Computed values

Q: What does DFT-r2SCAN give for the strontium orthostannate(010) surface (Cmce) (outermost layer O, subsurface Sr, from the bulk band edges)?
A: The surface ionization energy is 4.54 eV.

Q: What does r²SCAN with HSE06 band edges give for a Li-for-Sr substitution in Bi2O7Sr2 (Imma) (site 4a at 0 0 0)?
A: The unpaired electrons (charge +1) is 0.00, the unpaired electrons (charge 0) is 1 and the unpaired electrons (charge -1) is 0.00.

Task: estimate the DFT-HSE06 result for a F-for-O substitution in titanium dioxide(B) (site 4i at 0.13 0 0.5) (remark: further charges may be stable).
Answer: transition level above valence band (+1/0) 3.83 eV and transition level below conduction band (+1/0) 0.55 eV

Q: What does DFT-r2SCAN give for Ga4LaMg (P6/mmm)?
A: The absorption of a small sphere in water (400 to 700 nm) is 13 μm²/μm³ and the absorption of a small sphere in water (700 to 1350 nm) is 2.9 μm²/μm³.

Task: estimate the DFT-r2SCAN result for Se3Zr2 (P2_1/m).
Answer: formation energy -1.56 eV per atom

Task: estimate the DD-r²SCANH with spin-orbit coupling result for Be2SnGeAs4 (I-4).
Answer: calculated band gap 1.21 eV

Q: What does MACE-MPA-0 (machine-learned potential) give for BaGe2O6Pb (Fm-3m)?
A: The bulk modulus is 159 GPa.

Task: estimate the DFT-r2SCAN result for As2BiPZr4 (P-6m2).
Answer: field gradient Vzz (Bi) -10.8 ×10²¹ V/m², field gradient's asymmetry (Bi) 0.00, quadrupole coupling size (Bi) 110 MHz, highest NQR line (Bi) 18.4 MHz, field gradient Vzz (As) 1.92 ×10²¹ V/m² and field gradient's asymmetry (As) 0.00

Task: estimate the DFT-r2SCAN result for La3O7Sb (Cmcm).
Answer: bulk over shear modulus 2.04, longitudinal sound speed 6.14 km/s, transverse sound speed 3.34 km/s, mean sound speed 3.73 km/s, Debye temperature 447 K and minimum lattice thermal conductivity 1.2 W/(m K)

Task: estimate the DFT-r2SCAN result for Ba2Pb2YCu3O8 (P2221).
Answer: energy above hull 1 meV/atom, cohesive energy 4.93 eV/atom, density 7.46 g/cm³ and formation energy with spin-orbit coupling -1.884 eV/atom

Q: What does DFT-r2SCAN give for YFe4Sb2 (P42/mnm)?
A: The resistivity times mean free path along worst axis is 30.5 ×10⁻¹⁶ Ω m² and the spin polarisation of current is 13 %.

Task: estimate the r²SCAN+rVV10 result for Hf2KTe4 (C2/m).
Answer: interband ε2 (3 eV) 2.8 and interband ε2 (5 eV) 9.0

Q: What does r²SCAN+rVV10 give for CuMg2GaSe4 (I-42m)?
A: The formation energy is -0.97 eV per atom.

Q: What does DFT-r2SCAN give for TaRhCo (P63/mmc) (remark: without LO-TO splitting)?
A: The highest zone-center phonon is 261 cm⁻¹.

Q: What does r²SCAN+rVV10 with HSE06 band edges give for potassium magnesium hydride (110)/copper indium sulfide (101), lattice match 2?
A: The valence offset (film less substrate) is -1.30 eV and the conduction offset (film less substrate) is 1.13 eV.

Task: estimate the DFT-r2SCAN result for the NSr6Zn2(010) surface (P2_1/c) (outermost layer Sr, subsurface Sr and Zn).
Answer: surface energy 0.46 J/m²

Task: estimate the DFT-r2SCAN result for Ti5AgAl4 (P4/mmm).
Answer: calculated band gap 0.00 eV

Task: estimate the r²SCAN+rVV10 result for Pu3Rb4S8Zr (R-3m).
Answer: states at the Fermi level 0.54 per eV per atom

Q: What does DFT-r2SCAN give for AlGe7Sc4 (I-4m2)?
A: The unscreened plasma energy of free electrons is 4.16 eV, the least unscreened plasma energy over polarisations is 2.07 eV, the lowest plasmon is 16.61 eV, the plasmonic quality −ε1/ε2 at 633 nm is 0.10, the sunlight absorbed by an opaque piece is 38 % and the daylight through a 10 nm film is 21 %.

Task: estimate the r²SCAN+rVV10 with HSE06 band edges result for R-3m CdCN2(11-20) on Pmn21 Cu2CdSiS4(010).
Answer: valence offset (film less substrate) -0.402 eV and conduction offset (film less substrate) 0.838 eV

Task: estimate the MACE-MPA-0 (machine-learned potential) result for Na2NbO6Ta (Imm2).
Answer: formation energy -2.68 eV per atom

Q: What does r²SCAN+rVV10 give for orthorhombic indium monosulfide?
A: The calculated Kane energy of the transition across the least direct gap is 4.12 eV.

In experiments on unstrained CdTe (F-43m), the volume is 34.01 Å³/atom (diffraction).
Q: What does DFT (LDA) give for cadmium telluride (+3% uniaxial strain along [001])?
A: The volume is 33.4 Å³ per atom.

As measured, CTi2Tl (P63/mmc) has a density of 8.59 g/cm³ (X-ray diffraction).
Task: estimate the DFT-r2SCAN result for CTi2Tl (P6_3/mmc).
Answer: density 8.49 g/cm³, energy above competing phases -42 meV/atom, cohesive energy 5.44 eV/atom and states at Fermi level 0.28 per eV per atom

Q: What does r²SCAN+D3(BJ) give for a neutral S vacancy (site 4 of 4) in Pt2S2SeTe (P3m1) (36-atom cell, from the pure elements)?
A: The formation energy is 1.51 eV.

Task: estimate the r²SCAN + SOC result for holes in K2CuVS4 (Fddd) (remark: The undoped crystal's own electrons and holes change the coefficient by 10 μV/K or more up to 10¹⁸ per cm³ at 900 K, and the second set's often at heavier doping and lower temperature too. Those values hang on the gap, and on giving electrons and holes the same relaxation time. r2SCAN usually makes a gap too narrow. HSE06 gives these bands a gap of 2.29 eV).
Answer: Seebeck coefficient at 600 K (doping 1e+18 per cm³) 752 μV/K, Seebeck coefficient at 600 K (doping 1e+19 per cm³) 554 μV/K, Seebeck coefficient at 600 K (doping 1e+20 per cm³) 357 μV/K and Seebeck coefficient at 600 K (doping 1e+21 per cm³) 168 μV/K

Q: What does DFT-r2SCAN give for IrLi2NPd (P4/mmm)?
A: The reflectance (450 nm) is 60 %, the reflectance (550 nm) is 62 %, the reflectance (633 nm) is 54 % and the reflectance (650 nm) is 52 %.

Q: What does DFT-r2SCAN give for Rb2TiW3O12 (C2)?
A: The electron density of states mass is 5.8 m_e, the effective density of conduction states at 300 K is 3.5e+20 per cm³, the distance to the next conduction band is 0.14 eV, the hole mass is 3.4 m_e, the hole density of states mass is 5.1 m_e and the effective density of valence states at 300 K is 2.9e+20 per cm³.

Q: What does r²SCAN + SOC give for AgNi2Pd8 (C2/m)?
A: The orbital moments (spins along b, Ni) is 0.070 μB.

Q: What does r²SCAN+rVV10 give for P63mc CdSe(0001)A on R-3m Ca2AsI(0001)?
A: The work of separation is 0.683 J/m², the shortest distance across is 2.83 Å and the interface dipole is -0.412 eV.

In the lab, unstrained CaWO4 (scheelite, I41/a) shows a refractive index of 1.918 (at 589 nm).
Q: What does HSE06+BSE give for calcium tungstate (I4_1/a) (+1.5% biaxial strain in the (001) plane)?
A: The binding energy of the lowest direct exciton is 1.458 eV, the energy of the lowest bright exciton is 4.573 eV and the refractive index at 589 nm with excitons is 2.040.

Q: What does r²SCAN+rVV10 give for BiInS2 (P6_3/mmc)?
A: The magnetic moment is 0.00 μB per atom.